We ran PBEsol on Fe$_{5}$Al$_{3}$B$_{2}$ (space group No. 127) and found that its formation energy is -0.4 eV atom⁻¹. We ran r2SCAN on SnHg5Se5Te (space group P3m1) and found that its formation energy is -0.2 eV atom⁻¹. We ran SevenNet-l3i5 (machine-learned potential) on Mg$_{4}$Nb$_{2}$O$_{9}$ (space group No. 176) and found that its formation energy is -2.6 eV atom⁻¹. When Mg4Nb2O9 (P-3c1) is measured, the formation enthalpy is -4424 kJ/mol (powder, DSC heat of reaction of MgO with Nb2O5). When CsZnInBr$_{6}$ (space group No. 149) is calculated with r2SCAN, the formation energy is -1.4 eV atom⁻¹. When CsRbMnF5 (space group Pmmm) is calculated with vdW-DF2 (remark: doubtful: it includes the strain energy of another functional's geometry), the formation energy is -3.1 eV atom⁻¹. When BaCuTeF (space group P4/nmm) is calculated with PBE, the formation energy is -1.9 eV atom⁻¹. We ran r2SCAN on Ho$_{3}$Ge$_{4}$Si (space group No. 190) and found that its formation energy is -0.8 eV atom⁻¹. We ran r2SCAN+U on BaNi$_{3}$FeO$_{8}$ (space group No. 12) and found that its formation energy is -1.4 eV atom⁻¹. We ran r2SCAN+U on RbCuO (space group No. 63) and found that its formation energy is -1.1 eV atom⁻¹. When Ti$_{3}$W$_{5}$ (space group No. 119) is calculated with HSE06 (remark: doubtful: it includes the strain energy of another functional's geometry), the formation energy is 0.0 eV atom⁻¹. We ran PBEsol on CsNa$_{2}$As (space group No. 166) and found that its formation energy is -0.3 eV atom⁻¹. We ran r2SCAN+rVV10 on RbYCuCl$_{5}$ (space group No. 15) and found that its formation energy is -2.1 eV atom⁻¹. We ran GAM on VO$_{2}$ (space group No. 12) and found that its formation energy is -1.9 eV atom⁻¹. In experiments on VO2 (II), the formation enthalpy is -721 kJ/mol, or -2.49 eV/atom (298 K). When BaMn(CO$_{3}$)$_{2}$ (space group No. 148) is calculated with r2SCAN+U, the formation energy is -2.2 eV atom⁻¹. We ran HSE06 on AuAgPd$_{2}$In$_{2}$ (space group No. 156) (remark: doubtful: it includes the strain energy of another functional's geometry) and found that its formation energy is -0.4 eV atom⁻¹. We ran PBEsol on Mg2CdZn2O5 (space group R-3m) and found that its formation energy is -1.9 eV atom⁻¹. We ran r2SCAN+D3(BJ) on AlBiSiS (space group No. 156) and found that its formation energy is -0.3 eV atom⁻¹. We ran HSE06 on double perovskite La$_{2}$MgHfO$_{6}$ and found that its formation energy is -3.5 eV atom⁻¹. We ran HSE06 on BaGa2In2O7 (space group R32) and found that its formation energy is -1.8 eV atom⁻¹. When Zr2Si (space group P4/nmm) is calculated with TM, the formation energy is -0.8 eV atom⁻¹. Measurements on Zr2Si (I4/mcm) find a formation enthalpy of -210 kJ/mol (298 K). When WRh6Pt (space group C2/m) is calculated with r2SCAN, the formation energy is -0.1 eV atom⁻¹. We ran r2SCAN+rVV10 on La3MgBi5 (space group P63/mcm) and found that its formation energy is -0.9 eV atom⁻¹. We ran r2SCAN on Er$_{3}$Au$_{3}$Sb$_{4}$ (space group No. 220) and found that its formation energy is -0.9 eV atom⁻¹. When Ca2Ag17 (space group R-3m) is calculated with r2SCAN, the formation energy is -0.1 eV atom⁻¹.